La₄H in P4̄3m, No. 215, spin-paired calculation | r²SCAN | formation energy from the elements: -0.13 eV atom⁻¹
C₈H₈N₂S₂ in P2₁/c, No. 14 | r2SCAN+rVV10 | conduction-band density-of-states effective mass: 6.1 m₀ | CB effective density of states at 300 K: 3.8e+20 cm^-3 | energy offset of the second conduction band from the first: 0.00 eV | effective hole mass: 4.9 m₀ | density of states effective mass of holes: 5.6 m₀ | valence band effective density of states Nv at 300 K: 3.3e+20 cm^-3
Ti₆RhAu in Pm3̄, No. 200 | r²SCAN | μ_0M_s: 0.091 T | spin polarization at the Fermi level: -1 %
CaAgSb in Pnma, electrons | HSE06+SOC | S (900 K, doping 1e+18 cm⁻³): 13 μV/K | S (900 K, doping 1e+19 cm⁻³): -210 μV/K | S (900 K, doping 1e+20 cm⁻³): -248 μV/K | S (900 K, doping 1e+21 cm⁻³): -103 μV/K
ScMgGe in P6̄2m, No. 189 | r²SCAN | number of electrons in occupied 3d states per Sc atom: 2.0 | normalized first moment of the occupied Sc 3d projected density of states about EF: -1.87 eV | number of electrons in occupied 4s states per Ge atom: 1.5 | normalized first moment of the occupied Ge 4s projected density of states about EF: -9.17 eV | number of electrons in occupied 4p states per Ge atom: 3.9 | normalized first moment of the occupied Ge 4p projected density of states about EF: -2.94 eV
Li₄SrP₂ in R3̄m, No. 166, 600 K | r²SCAN | phonon frequency below which 50% of the heat is carried for a grain size of 100 nm: 81 cm^-1 | phonon frequency below which 90% of the heat is carried for a grain size of 100 nm: 241 cm^-1
Ni₆Pt in C2/m, No. 12 | r2SCAN+SOC | total spin magnetisation (μ₀M_spin): 0.72 T
Co₄Fe₈V₃O₁₈(PO₄)₃ in C2, No. 5 | r2SCAN+U | atomic volume: 11.6 Å³/atom
SrCaAs₂O₇ in P1̄, No. 2 | r²SCAN (remark: without LO-TO splitting) | ω_max(Γ): 907 cm^-1
SrSeF in Immm, No. 71 | r²SCAN | crystallographic density Dx: 4.64 g/cm^3
TiGe₂/InGaAs₂(110) metal-semiconductor junction | r2SCAN with HSE06 band edges (remark: this method failed a lab check: a barrier's change between two contacts on one III–V crystal; this method failed a lab check: a barrier's change between two nitrides or other such compounds on Si or Ge) | n-type barrier height: 0.00 eV | p-type barrier height: 0.51 eV
double perovskite Ba₂ScSbO₆, lattice fixed to that of Ba₂GaSbO₆ | HSE | calculated minimum direct band gap: 6.100 eV; vs lab value: unstrained Ba2ScSbO6 (Fm-3m): band gap 4.2 eV (powder, diffuse reflectance)
TaTe₂(201̄) on top of ScF₃(110) | r2SCAN+rVV10 with HSE06 band edges (remark: this method failed a lab check: a barrier's change between two metals on one substrate) | n-type barrier height: 0.826 eV | p-type barrier height: 7.97 eV
SrZrSe3 in Pnma, electrons | HSE06+SOC | maximum power factor divided by relaxation time at 300 K: 4.0 ×10¹⁰ W/(m K² s) | maximum power factor divided by relaxation time at 600 K: 11 ×10¹⁰ W/(m K² s) | maximum power factor divided by relaxation time at 900 K: 18 ×10¹⁰ W/(m K² s)
TiNi2Ru in P4/mmm | r²SCAN | magnitude of the Ni quadrupole coupling constant: 8.37 MHz | frequency of the uppermost Ni NQR line: 4.21 MHz | Ru-site Vzz: -6.02 ×10²¹ V/m² | ηQ(Ru): 0.00 | magnitude of the Ru quadrupole coupling constant: 66.9 MHz | frequency of the uppermost Ru NQR line: 20.1 MHz
LaAu2Sn2 in P4/nmm | r²SCAN | average QTAIM atomic volume of La: 24.6 Å3 | average QTAIM atomic volume of Au: 26.3 Å3 | average QTAIM atomic volume of Sn: 22.7 Å3
Ca₂Pt₇GaP₃ in I4̄m2, No. 119 | r²SCAN | atomic volume: 16.8 Å³/atom
CdZn₂HgSTe₃ in Amm2, No. 38 | rSCAN (remark: doubtful: it includes the strain energy of another functional's geometry) | formation energy from the elements: -0.49 eV atom⁻¹
Na₃LiPa₂S₆ in C2/m, No. 12 | r²SCAN | average QTAIM atomic volume of Na: 9.4 Å3 | average QTAIM atomic volume of Li: 4.2 Å3 | average QTAIM atomic volume of Pa: 20.1 Å3 | average QTAIM atomic volume of S: 34.0 Å3
CaCu₄Al₈ in I4/mmm, No. 139 | r²SCAN | intrinsic resistivity at 300 K: 10.0 μΩ·cm
Ba₄La₃F₁₇ in P1, No. 1, Fᵢ defect | HSE | (0/-) charge transition level above the VBM: 0.99 eV | (0/-) charge transition level below the CBM: 7.28 eV
Hg in P6₃/mmc, No. 194 | LDA | calculated E_LUMO − E_HOMO: 0.000 eV
L21 Ni₂ZrAl | r²SCAN | calculated electronic band gap: 0.00 eV; vs lab value: band gap 0 eV (Heusler, a metal, no gap)
SrSc2Ir9 in R-3m | r²SCAN | absorption cross section per particle volume (C_abs/V) for a small sphere immersed in water, 400 to 700 nm: 11 μm²/μm³ | absorption cross section per particle volume (C_abs/V) for a small sphere immersed in water, 700 to 1350 nm: 3.0 μm²/μm³